Computed values

According to HSE06+D3, orthorhombic antimony telluroiodide [Pnma, #62] has an atomic volume of 33 Å³/atom. When SbTeI (C2/m) is measured, the volume is 34.63 Å³/atom (diffraction).
At the r²SCAN+rVV10 level, tetragonal ScSr<sub>3</sub>SbSe<sub>3</sub> [P4/mmm, #123] shows an atomic volume of 29 Å³/atom.
According to PBEsol, D022 niobium trialuminide [I4/mmm, #139] has an atomic volume of 16 Å³/atom.
At the r²SCAN level, tetragonal Ga<sub>4</sub>AsP<sub>3</sub> [I-42m, #121] shows an atomic volume of 21 Å³/atom.
According to LDA, cubic SrBa<sub>3</sub>Te<sub>4</sub> [Pm-3m, #221] has an atomic volume of 39 Å³/atom.
According to r²SCAN, orthorhombic Zn<sub>36</sub>Nd<sub>6</sub>Ba<sub>11</sub>Na [Imm2, #44] has an atomic volume of 25 Å³/atom.
According to PET-OMAD-S (machine-learned potential), β1-ZnNi has an atomic volume of 11 Å³/atom. Measurements on it find a volume of 12.19 Å³/atom (diffraction).
At the LDA level, RbLaO2 [R-3m] shows an atomic volume of 19 Å³/atom. In experiments on it, the volume is 19.82 Å³/atom (diffraction).
At the PBEsol level, tetragonal Al<sub>3</sub>Sb<sub>2</sub>As [I-4m2, #119] shows an atomic volume of 27 Å³/atom.
At the r²SCAN+rVV10 level, rhombohedral EuH<sub>2</sub>S<sub>2</sub> [R-3m, #166] shows an atomic volume of 18 Å³/atom.
At the r²SCAN+rVV10 level, cubic AlPdZr<sub>6</sub> [Pm-3, #200] shows an atomic volume of 21 Å³/atom.
According to r²SCAN, monoclinic Rh<sub>3</sub>LuO<sub>6</sub> [C2/m, #12] has an atomic volume of 12 Å³/atom.
At the BLYP level, B2 cobalt aluminide (+1.5% [110] uniaxial strain) shows an atomic volume of 12 Å³/atom.
According to EAM (force field), face-centered cubic palladium ((001) biaxial strain, ε = +1.5%) has an atomic volume of 15 Å³/atom. In the lab, unstrained Pd (Fm-3m) shows a volume of 14.75 Å³/atom (diffraction).
At the PET-OMat-S (machine-learned potential) level, hexagonal cesium titanium trichloride [P6<sub>3</sub>/mmc, #194] ((0001) biaxial strain, ε = -0.5%) shows an atomic volume of 29 Å³/atom.
According to r²SCAN+rVV10, rhombohedral LiGeI<sub>3</sub> [R3c, #161] has an atomic volume of 32 Å³/atom.
According to r²SCAN+rVV10, orthorhombic TeSeO<sub>4</sub> [Ima2, #46] has an atomic volume of 15 Å³/atom. When TeSeO4 (P1) is measured, the volume is 15.14 Å³/atom (diffraction).
At the SevenNet-0 (machine-learned potential) level, Ni2GeSi [Pmc21] shows an atomic volume of 13 Å³/atom.
At the PBEsol level, rhombohedral LiNCO [R3m, #160] shows an atomic volume of 11 Å³/atom.
At the r²SCAN level, cubic SnCuLi [F-43m, #216] shows an atomic volume of 18 Å³/atom.
According to PET-OMat-S (machine-learned potential), TiTaO4 [P-4m2] has an atomic volume of 10 Å³/atom.
According to PBE, monoclinic Pd<sub>2</sub>LiK<sub>3</sub>O<sub>6</sub> [C2/m, #12] has an atomic volume of 13 Å³/atom.
According to r²SCAN+U+rVV10, MnC2O4·2H2O [C2/c] has an atomic volume of 9 Å³/atom. When it is measured, the volume is 10.07 Å³/atom (293 K, diffraction).
At the r²SCAN+rVV10 level, orthorhombic GaTeCl [Pnma, #62] shows an atomic volume of 30 Å³/atom. Experiment gives GaTeCl (Pnnm) a volume of 28.80 Å³/atom (diffraction).